- Ti₂S in Pnnm, at 600 K: DFT (r2SCAN) median mean free path Λ of thermal energy carriers 16 nm, median vg of heat-carrying phonons 3.7 km/s, median relaxation time τ of the heat carriers 4.3 ps
- B2 RhMn, +1.6% biaxial strain in the (110) plane: hybrid DFT (HSE06) volume 15 Å³/atom; vs lab value: unstrained RhMn (Pm-3m): volume = 14.10 Å³/atom (diffraction)